{"compound": "Cu3Au-type VPt3", "method": "GGA-PBEsol", "phonon-limited resistivity at 300 K [μΩ cm]": 16}
{"compound": "tetragonal SrPtSi3", "space_group": "I4mm, no. 107", "method": "r2SCAN meta-GGA", "phonon-limited resistivity at 300 K [μΩ cm]": 23}
{"compound": "tetragonal Pt2CdCu", "space_group": "P4mm, no. 99", "method": "r2SCAN meta-GGA", "remark": "doubtful", "phonon-limited resistivity at 300 K [μΩ cm]": 6}
{"compound": "Ca2CuAl3", "space_group": "P63/mmc", "method": "r2SCAN meta-GGA", "phonon-limited resistivity at 300 K [μΩ cm]": 22}
{"compound": "hexagonal Mn5Ge3", "space_group": "P63/mcm, no. 193", "method": "GGA-PBEsol", "phonon-limited resistivity at 300 K [μΩ cm]": 95, "expt.": "resistivity 245 μΩ cm (single crystal, 320 K, PPMS resistivity)"}
{"compound": "trigonal Y2HfN3", "space_group": "P-3m1, no. 164", "method": "PBEsol with spin–orbit coupling", "phonon-limited resistivity at 300 K [μΩ cm]": 14}
{"compound": "orthorhombic MgAgTe2", "space_group": "Amm2, no. 38", "method": "GGA-PBEsol", "phonon-limited resistivity at 300 K [μΩ cm]": 47}
{"compound": "MgHfIrZn", "space_group": "F-43m", "system": "on the lattice of MgTiIrZn", "method": "r2SCAN meta-GGA", "phonon-limited resistivity at 300 K [μΩ cm]": 25}
{"compound": "hexagonal La2NiCuGe2", "space_group": "P-6m2, no. 187", "method": "r2SCAN meta-GGA", "phonon-limited resistivity at 300 K [μΩ cm]": 36}
{"compound": "hexagonal Sc3NiPt2In3", "space_group": "P-62m, no. 189", "method": "r2SCAN meta-GGA", "phonon-limited resistivity at 300 K [μΩ cm]": 38}
{"compound": "orthorhombic TiTaB2", "space_group": "Amm2, no. 38", "method": "r2SCAN meta-GGA", "phonon-limited resistivity at 300 K [μΩ cm]": 12}
{"compound": "orthorhombic MgAlSi", "space_group": "Pnma, no. 62", "method": "r2SCAN meta-GGA", "phonon-limited resistivity at 300 K [μΩ cm]": 12}
{"compound": "rhombohedral Hf3Be4C5", "space_group": "R-3m, no. 166", "method": "r2SCAN meta-GGA", "phonon-limited resistivity at 300 K [μΩ cm]": 15}
{"compound": "Mg4IrCu", "space_group": "I422", "method": "PBEsol with spin–orbit coupling", "phonon-limited resistivity at 300 K [μΩ cm]": 21}
{"compound": "monoclinic TaVMoP3", "space_group": "Cm, no. 8", "method": "r2SCAN meta-GGA", "phonon-limited resistivity at 300 K [μΩ cm]": 26}
{"compound": "orthorhombic Nb2H", "space_group": "C222, no. 21", "method": "r2SCAN meta-GGA", "phonon-limited resistivity at 300 K [μΩ cm]": 14}